{"compound": "SrAg₂Sn₂", "space_group": "I4/mmm", "method": "DFT-r2SCAN", "maximum phonon frequency ω_max at the Gamma point (no NAC) [cm⁻¹]": 169, "minimum optical vibrational frequency [cm⁻¹]": 14, "frequency of Sr vibrating in phase with its periodic images [cm⁻¹]": 87}
{"compound": "KBiF₄", "space_group": "Pmmn", "method": "DFT-r2SCAN", "maximum phonon frequency ω_max at the Gamma point (no NAC) [cm⁻¹]": 465, "absolute Raman efficiency of the dominant line in the 120–400 cm⁻¹ window [10⁻⁹ per cm and steradian]": 19.5, "total Raman scattering efficiency in the 120–400 cm⁻¹ range (excluding LO modes) [10⁻⁹ per cm and steradian]": 102.7, "area of the dominant Raman band in the 120–400 cm⁻¹ window normalised to the whole-spectrum area [%]": 11}
{"compound": "Cs2(N3)(OH)", "space_group": "Pnma", "method": "DFT-r2SCAN", "maximum phonon frequency ω_max at the Gamma point (no NAC) [cm⁻¹]": 3794, "dominant Raman peak position (120–400 cm⁻¹ window) [cm⁻¹]": 156, "absolute Raman efficiency of the dominant line in the 120–400 cm⁻¹ window [10⁻⁹ per cm and steradian]": 131.7, "total Raman scattering efficiency in the 120–400 cm⁻¹ range (excluding LO modes) [10⁻⁹ per cm and steradian]": 384.0, "area of the dominant Raman band in the 120–400 cm⁻¹ window normalised to the whole-spectrum area [%]": 19}
{"compound": "LiBaCu2Sb2", "space_group": "P-3m1", "method": "DFT-r2SCAN", "maximum phonon frequency ω_max at the Gamma point (no NAC) [cm⁻¹]": 287, "minimum optical vibrational frequency [cm⁻¹]": 52, "frequency of Ba vibrating in phase with its periodic images [cm⁻¹]": 79}
{"compound": "LaAu2In2", "space_group": "P4/nmm", "method": "DFT-r2SCAN", "maximum phonon frequency ω_max at the Gamma point (no NAC) [cm⁻¹]": 181, "minimum optical vibrational frequency [cm⁻¹]": -28}
{"compound": "Ca₃Cu₈Sn₄", "space_group": "P6₃mc", "method": "DFT-r2SCAN", "maximum phonon frequency ω_max at the Gamma point (no NAC) [cm⁻¹]": 242, "minimum optical vibrational frequency [cm⁻¹]": 62, "frequency of Ca vibrating in phase with its periodic images [cm⁻¹]": 166}
{"compound": "barium magnesium carbonate", "space_group": "R-3", "method": "DFT-r2SCAN", "maximum phonon frequency ω_max at the Gamma point (no NAC) [cm⁻¹]": 1456, "dominant Raman peak position (120–400 cm⁻¹ window) [cm⁻¹]": 271, "absolute Raman efficiency of the dominant line in the 120–400 cm⁻¹ window [10⁻⁹ per cm and steradian]": 15.3, "total Raman scattering efficiency in the 120–400 cm⁻¹ range (excluding LO modes) [10⁻⁹ per cm and steradian]": 18.2, "area of the dominant Raman band in the 120–400 cm⁻¹ window normalised to the whole-spectrum area [%]": 9}
{"compound": "sodium antimonite", "space_group": "Cc", "method": "DFT-r2SCAN", "maximum phonon frequency ω_max at the Gamma point (no NAC) [cm⁻¹]": 697, "position of the strongest Raman peak [cm⁻¹]": 482, "Raman efficiency of the most intense line above 50 cm⁻¹ [10⁻⁹ per cm and steradian]": 104.3, "total Raman scattering efficiency above 50 cm⁻¹ (excluding LO modes) [10⁻⁹ per cm and steradian]": 523.2, "area of the strongest Raman peak normalized to the total area above 50 cm⁻¹ (LO phonons omitted) [%]": 20}
{"compound": "C₂H₁₂B₁₀", "space_group": "C2/m", "method": "r2SCAN+rVV10", "maximum phonon frequency ω_max at the Gamma point (no NAC) [cm⁻¹]": 3192, "dominant Raman peak position (700–1400 cm⁻¹ window) [cm⁻¹]": 788, "absolute Raman efficiency of the dominant line in the 700–1400 cm⁻¹ window [10⁻⁹ per cm and steradian]": 153.3, "total Raman scattering efficiency in the 700–1400 cm⁻¹ range (excluding LO modes) [10⁻⁹ per cm and steradian]": 327.3, "area of the dominant Raman band in the 700–1400 cm⁻¹ window normalised to the whole-spectrum area [%]": 18}
{"compound": "Pd₃CdH", "space_group": "Pm-3m", "method": "DFT-r2SCAN", "maximum phonon frequency ω_max at the Gamma point (no NAC) [cm⁻¹]": 340, "minimum optical vibrational frequency [cm⁻¹]": 124, "hydrogen vibration frequency with the remaining atoms frozen [cm⁻¹]": 333}
{"compound": "Ta₂NiH", "space_group": "C2/m", "method": "DFT-r2SCAN", "maximum phonon frequency ω_max at the Gamma point (no NAC) [cm⁻¹]": 1266, "minimum optical vibrational frequency [cm⁻¹]": 75, "frequency of H vibrating in phase with its periodic images [cm⁻¹]": 1194}
{"compound": "Li2CaY4Cu3", "space_group": "P4/mmm", "method": "DFT-r2SCAN", "maximum phonon frequency ω_max at the Gamma point (no NAC) [cm⁻¹]": 314, "minimum optical vibrational frequency [cm⁻¹]": 38, "frequency of Ca vibrating in phase with its periodic images [cm⁻¹]": 98}
{"compound": "scheelite-type NaLaMo₂O₈", "space_group": "I-4", "method": "DFT-r2SCAN", "maximum phonon frequency ω_max at the Gamma point (no NAC) [cm⁻¹]": 904, "dominant Raman peak position (120–400 cm⁻¹ window) [cm⁻¹]": 318, "absolute Raman efficiency of the dominant line in the 120–400 cm⁻¹ window [10⁻⁹ per cm and steradian]": 187.0, "total Raman scattering efficiency in the 120–400 cm⁻¹ range (excluding LO modes) [10⁻⁹ per cm and steradian]": 609.5, "area of the dominant Raman band in the 120–400 cm⁻¹ window normalised to the whole-spectrum area [%]": 14}
{"compound": "CaTiN₂", "space_group": "P4/nmm", "method": "DFT-r2SCAN", "maximum phonon frequency ω_max at the Gamma point (no NAC) [cm⁻¹]": 847, "minimum optical vibrational frequency [cm⁻¹]": 129, "root mean square phonon frequency ω_rms [cm⁻¹]": 403}
{"compound": "potassium tetrabromoaluminate", "space_group": "Pnna", "method": "DFT-r2SCAN", "maximum phonon frequency ω_max at the Gamma point (no NAC) [cm⁻¹]": 419, "dominant Raman peak position (120–400 cm⁻¹ window) [cm⁻¹]": 207, "absolute Raman efficiency of the dominant line in the 120–400 cm⁻¹ window [10⁻⁹ per cm and steradian]": 114.4, "total Raman scattering efficiency in the 120–400 cm⁻¹ range (excluding LO modes) [10⁻⁹ per cm and steradian]": 135.4, "area of the dominant Raman band in the 120–400 cm⁻¹ window normalised to the whole-spectrum area [%]": 47}
{"compound": "K₂Pb₂O₃", "space_group": "I2₁3", "method": "DFT-r2SCAN", "maximum phonon frequency ω_max at the Gamma point (no NAC) [cm⁻¹]": 570, "wavenumber of the most intense infrared absorption band [cm⁻¹]": 434, "strength of the most intense infrared absorption line normalised to the summed strength of all lines [%]": 56, "integrated molar absorption coefficient of the strongest IR line [km/mol per formula unit]": 2858, "volume-normalized sum of all IR mode intensities [km/mol per Å³]": 33.99}
{"compound": "KGeCl2F", "space_group": "P21/m", "method": "r2SCAN+rVV10", "maximum phonon frequency ω_max at the Gamma point (no NAC) [cm⁻¹]": 535, "dominant Raman peak position (120–400 cm⁻¹ window) [cm⁻¹]": 282, "absolute Raman efficiency of the dominant line in the 120–400 cm⁻¹ window [10⁻⁹ per cm and steradian]": 122.8, "total Raman scattering efficiency in the 120–400 cm⁻¹ range (excluding LO modes) [10⁻⁹ per cm and steradian]": 262.3, "area of the dominant Raman band in the 120–400 cm⁻¹ window normalised to the whole-spectrum area [%]": 21}
{"compound": "LaYBr₆", "space_group": "R3", "method": "r2SCAN+rVV10", "maximum phonon frequency ω_max at the Gamma point (no NAC) [cm⁻¹]": 201, "dominant Raman peak position (120–400 cm⁻¹ window) [cm⁻¹]": 151, "absolute Raman efficiency of the dominant line in the 120–400 cm⁻¹ window [10⁻⁹ per cm and steradian]": 145.2, "total Raman scattering efficiency in the 120–400 cm⁻¹ range (excluding LO modes) [10⁻⁹ per cm and steradian]": 247.8, "area of the dominant Raman band in the 120–400 cm⁻¹ window normalised to the whole-spectrum area [%]": 33}
{"compound": "Hf₆RuBe₂₂", "space_group": "Fm-3m", "method": "DFT-r2SCAN", "maximum phonon frequency ω_max at the Gamma point (no NAC) [cm⁻¹]": 636, "minimum optical vibrational frequency [cm⁻¹]": -62}
{"compound": "tetragonal hafnium dihydride", "method": "DFT-r2SCAN", "maximum phonon frequency ω_max at the Gamma point (no NAC) [cm⁻¹]": 1414, "minimum optical vibrational frequency [cm⁻¹]": 1023, "frequency of H vibrating in phase with its periodic images [cm⁻¹]": 1192}
{"compound": "KNaZn₂As₂", "space_group": "P-3m1", "method": "DFT-r2SCAN", "maximum phonon frequency ω_max at the Gamma point (no NAC) [cm⁻¹]": 248, "position of the strongest Raman peak [cm⁻¹]": 248, "Raman efficiency of the most intense line above 50 cm⁻¹ [10⁻⁹ per cm and steradian]": 5128.0, "total Raman scattering efficiency above 50 cm⁻¹ (excluding LO modes) [10⁻⁹ per cm and steradian]": 5709.8, "fraction of the total integrated Raman intensity in the strongest peak [%]": 90}
{"compound": "PbTaSbO6", "space_group": "P312", "method": "DFT-r2SCAN", "maximum phonon frequency ω_max at the Gamma point (no NAC) [cm⁻¹]": 731, "dominant Raman peak position (700–1400 cm⁻¹ window) [cm⁻¹]": 731, "absolute Raman efficiency of the dominant line in the 700–1400 cm⁻¹ window [10⁻⁹ per cm and steradian]": 15.9, "total Raman scattering efficiency in the 700–1400 cm⁻¹ range (excluding LO modes) [10⁻⁹ per cm and steradian]": 15.9, "area of the dominant Raman band in the 700–1400 cm⁻¹ window normalised to the whole-spectrum area [%]": 1}
{"compound": "tin(II) chloride fluoride", "space_group": "Pnma", "method": "r2SCAN+rVV10", "maximum phonon frequency ω_max at the Gamma point (no NAC) [cm⁻¹]": 359, "dominant Raman peak position (120–400 cm⁻¹ window) [cm⁻¹]": 224, "absolute Raman efficiency of the dominant line in the 120–400 cm⁻¹ window [10⁻⁹ per cm and steradian]": 629.5, "total Raman scattering efficiency in the 120–400 cm⁻¹ range (excluding LO modes) [10⁻⁹ per cm and steradian]": 1053.5, "area of the dominant Raman band in the 120–400 cm⁻¹ window normalised to the whole-spectrum area [%]": 44}
{"compound": "RbPaCl₆", "space_group": "R-3", "method": "r2SCAN+rVV10", "maximum phonon frequency ω_max at the Gamma point (no NAC) [cm⁻¹]": 341, "absolute Raman efficiency of the dominant line in the 120–400 cm⁻¹ window [10⁻⁹ per cm and steradian]": 360.9, "total Raman scattering efficiency in the 120–400 cm⁻¹ range (excluding LO modes) [10⁻⁹ per cm and steradian]": 863.3, "area of the dominant Raman band in the 120–400 cm⁻¹ window normalised to the whole-spectrum area [%]": 41}
{"compound": "KTeO₂F", "space_group": "P2₁/m", "method": "DFT-r2SCAN", "maximum phonon frequency ω_max at the Gamma point (no NAC) [cm⁻¹]": 828}
{"compound": "LiRuCuSi", "space_group": "P42/mmc", "method": "DFT-r2SCAN", "maximum phonon frequency ω_max at the Gamma point (no NAC) [cm⁻¹]": 553, "minimum optical vibrational frequency [cm⁻¹]": 148, "root mean square phonon frequency ω_rms [cm⁻¹]": 316}
{"compound": "barium hydride chloride", "space_group": "P4/nmm", "method": "DFT-r2SCAN", "maximum phonon frequency ω_max at the Gamma point (no NAC) [cm⁻¹]": 894, "wavenumber of the most intense infrared absorption band [cm⁻¹]": 722, "strength of the most intense infrared absorption line normalised to the summed strength of all lines [%]": 66, "integrated molar absorption coefficient of the strongest IR line [km/mol per formula unit]": 2161, "volume-normalized sum of all IR mode intensities [km/mol per Å³]": 47.02}
{"compound": "natroxalate (disodium oxalate)", "method": "DFT-r2SCAN", "maximum phonon frequency ω_max at the Gamma point (no NAC) [cm⁻¹]": 1657, "dominant Raman peak position (120–400 cm⁻¹ window) [cm⁻¹]": 125, "absolute Raman efficiency of the dominant line in the 120–400 cm⁻¹ window [10⁻⁹ per cm and steradian]": 23.5, "total Raman scattering efficiency in the 120–400 cm⁻¹ range (excluding LO modes) [10⁻⁹ per cm and steradian]": 66.5, "area of the dominant Raman band in the 120–400 cm⁻¹ window normalised to the whole-spectrum area [%]": 13, "experiment": "highest zone-centre phonon 1643 cm⁻¹ (Raman microprobe)"}
{"compound": "caesium niobate", "space_group": "Pbcm", "method": "DFT-r2SCAN", "maximum phonon frequency ω_max at the Gamma point (no NAC) [cm⁻¹]": 914, "dominant Raman peak position (120–400 cm⁻¹ window) [cm⁻¹]": 188, "absolute Raman efficiency of the dominant line in the 120–400 cm⁻¹ window [10⁻⁹ per cm and steradian]": 83.6, "total Raman scattering efficiency in the 120–400 cm⁻¹ range (excluding LO modes) [10⁻⁹ per cm and steradian]": 235.5, "area of the dominant Raman band in the 120–400 cm⁻¹ window normalised to the whole-spectrum area [%]": 16}
{"compound": "MoO2F2·H2O", "space_group": "P21/m", "method": "DFT-r2SCAN", "maximum phonon frequency ω_max at the Gamma point (no NAC) [cm⁻¹]": 3672, "dominant Raman peak position (700–1400 cm⁻¹ window) [cm⁻¹]": 824, "absolute Raman efficiency of the dominant line in the 700–1400 cm⁻¹ window [10⁻⁹ per cm and steradian]": 815.0, "total Raman scattering efficiency in the 700–1400 cm⁻¹ range (excluding LO modes) [10⁻⁹ per cm and steradian]": 948.0, "area of the dominant Raman band in the 700–1400 cm⁻¹ window normalised to the whole-spectrum area [%]": 61}
{"compound": "LiTaH₄", "space_group": "I4₁/amd", "method": "DFT-r2SCAN", "maximum phonon frequency ω_max at the Gamma point (no NAC) [cm⁻¹]": 1760, "minimum optical vibrational frequency [cm⁻¹]": 124, "frequency of H vibrating in phase with its periodic images [cm⁻¹]": 1227}
{"compound": "tantalum monohydride", "space_group": "Cccm", "method": "DFT-r2SCAN", "maximum phonon frequency ω_max at the Gamma point (no NAC) [cm⁻¹]": 1467, "minimum optical vibrational frequency [cm⁻¹]": 76, "frequency of H vibrating in phase with its periodic images [cm⁻¹]": 1328}